Computed values

When I on Te's site in Cs2Te2 (Pbam) is calculated with r2SCAN+rVV10 with HSE06 band edges, the ZPL (e⁻ capture at q = 0) is 0.93 eV, the structural relaxation energy after a defect of charge 0 captures an electron is 0.66 eV, the ⟨ħω⟩ (e⁻ capture, initial q = 0) is 8 meV, the Huang–Rhys factor (lower bound) for electron capture in the 0 charge state is 86.2 and the classical energy barrier to non-radiative electron capture by the defect in charge state 0 is 0.03 eV.
When Zr2IrGe2 (C2/m) is calculated with r2SCAN meta-GGA, the formation energy per atom is -0.89 eV atom⁻¹.
When BaInGeF (P3m1) (temperature: 300, grain: 20) is calculated with r2SCAN meta-GGA, the lattice thermal conductivity along the c axis at 300 K (BTE, r2SCAN) is 0.99 W m-1 K-1.
When LiLa2Rh4As3 (P-4m2) is calculated with r2SCAN meta-GGA, the ε_2 at 0.5 eV excluding the intraband (Drude) term is 34, the ε_2 at 0.75 eV excluding the intraband (Drude) term is 35, the ε_2 at 1 eV excluding the intraband (Drude) term is 32, the ε_2 at 1.25 eV excluding the intraband (Drude) term is 28, the ε_2 at 1.5 eV excluding the intraband (Drude) term is 21 and the ε_2 at 2 eV excluding the intraband (Drude) term is 16.
We ran r2SCAN+U on TiTa2O6 (P4_2/mnm) (calculated at 600 K) and found that its intragranular κ_lat along the a axis (grain size 100 nm) is 3.5 W m-1 K-1, its κ_L along b in a single 100 nm grain is 3.5 W m-1 K-1 and its single-grain lattice thermal conductivity κ_l (c axis, 100 nm grain) is 2.8 W m-1 K-1.
We ran r2SCAN meta-GGA on Zn3HgS2Se2 (C2) and found that its Hg–neighbour distance averaged over the 4 closest atoms is 2.602 Å and its Zn–neighbour distance averaged over the 4 closest atoms is 2.401 Å.
We ran r2SCAN meta-GGA on SrSnS3 (Pnma) (calculated at 300 K) and found that its upper cut-off frequency enclosing 50% of the integrated spectral thermal conductivity κ(ω) is 47 cm-1 and its upper cut-off frequency enclosing 90% of the integrated spectral thermal conductivity κ(ω) is 131 cm-1.
We ran r2SCAN+rVV10 on Im-3m Na(110) on P63/mmc Nb2GaC(0001) and found that its W_sep is 1.50 J m-2, its shortest interatomic distance across the interface is 2.94 Å and its contact potential difference Φ(Na) − Φ(Nb2GaC) is -1.41 eV.
We ran r2SCAN meta-GGA on trirutile-type lithium hexafluorogermanate and found that its mean LO-phonon energy E_LO is 69 meV.
We ran r2SCAN meta-GGA on SrCaGaSi (Amm2) (remark: metallic, and in good metals electrons carry most of the heat) and found that its electron thermal conductivity k_e at 300 K (WF law) is 16 W m-1 K-1, its bulk-to-shear modulus ratio is 1.31, its longitudinal sound velocity v_L is 5.03 km/s, its transverse speed of sound is 3.09 km/s, its mean acoustic wave velocity is 3.41 km/s, its Debye temperature θ_D is 338 K and its κ_min is 0.69 W m-1 K-1.
We ran r2SCAN+rVV10 shifted to the HSE06 gap on NaMgPuCl6 (P-31c) and found that its n_∞ is 1.67, its high-frequency dielectric constant is 2.78, its refractive index at 589 nm is 1.68, its optical anisotropy Δn in the long-wavelength limit is 0.037, its birefringence at 589 nm is 0.040 and its V-number is 54.
We ran r2SCAN+rVV10 with HSE06 band edges on an O-site vacancy in zirconium molybdate (ZrMo2O8) (C2/m) (4i, frac. coords. 0.16 0 0.28, growth conditions minimizing the defect's E_form) (remark: further charges may be stable) and found that its formation energy with the Fermi level at midgap is 0.56 eV.
When Sc7In3N2 (Cmmm) is calculated with r2SCAN meta-GGA, the average on-site IFC (Sc) is 136 N/m, the average on-site IFC (In) is 93 N/m and the average on-site IFC (N) is 167 N/m.
In experiments on MgMoO4 (C2/m), the optical gap is 4.97 eV (the energy at which the edge's Urbach tails converge, from 100 to 500 K, by optical absorption, on a single crystal). We ran r2SCAN meta-GGA on beta-magnesium molybdate (C2/m) (+1.5% uniaxial deformation along [100]) and found that its calculated minimum direct energy gap is 4.049 eV.
When a Zn dopant on a Co site in Mn6IrCo (P-6m2) (site fraction 1/6) is calculated with r2SCAN+rVV10, the electronic density of states near the Fermi level (within about 0.4 eV) is 1.006 states/eV per atom.
When KRhNpS3 (Cmcm) is calculated with r2SCAN meta-GGA, the electron density-of-states effective mass is 3.2 mₑ, the effective DOS N_c (T = 300 K) is 1.4e+20 cm^-3, the separation between the lowest conduction band and the next one of the same spin is 0.01 eV, the effective mass of holes is 3.5 mₑ, the m_dh* is 9.2 mₑ and the 300 K effective density of valence-band states N_V is 7e+20 cm^-3.
We ran r2SCAN+rVV10 on glassy LaSrOx (La:Sr = 50:50) (remark: a learned potential made the glass; this method failed its lab check; its conductivities tend to be low) and found that its vibrational thermal conductivity at 600 K in the Allen–Feldman model is 0.720 W m-1 K-1.
When dichromium pentoxide (Cr2O5) (Pmmn) is calculated with r2SCAN+U+rVV10, the exfoliation energy (E_exf) is 18.7 meV Å⁻², the per-atom exfoliation energy is 52 meV/atom, the ionization potential (IP) of the isolated layer is 7.51 eV and the single-layer electron affinity is 5.80 eV.
When orthorhombic BeSiN2 (Pna21) (+0.8% biaxial strain in the (001) plane) is calculated with GGA-PBEsol, the softest optical mode frequency at q = 0 (negative if unstable) is 288.1 cm-1, the orientationally averaged electronic relative permittivity ε_r,∞ is 4.610 and the directionally averaged long-wavelength refractive index is 2.147.
We ran HSEsol on Co2NiGe (P4/mmm) (remark: doubtful) and found that its softest optical mode frequency at q = 0 (negative if unstable) is 166.2 cm-1.
When Sr3PdPt8 (R-3m) is calculated with r2SCAN meta-GGA, the principal component of the electric field gradient at the palladium site is -10.5 ×10²¹ V/m², the Pd-site field-gradient asymmetry parameter is 0.00, the magnitude of the Pd quadrupole coupling constant is 167 MHz and the position of the highest-frequency peak in the palladium NQR spectrum is 50.2 MHz.
We ran HSE06 hybrid DFT on C12H16Cl2CuN4O8 (P-1) and found that its calculated band-gap energy is 4.06 eV.
When V2In3O9 (P2_1) is calculated with PBE+U, the formation energy per atom is -2.10 eV atom⁻¹.
When SrZn2F6 (P-31m) is calculated with r2SCAN meta-GGA, the wavenumber of the highest-lying longitudinal polar phonon is 465 cm-1.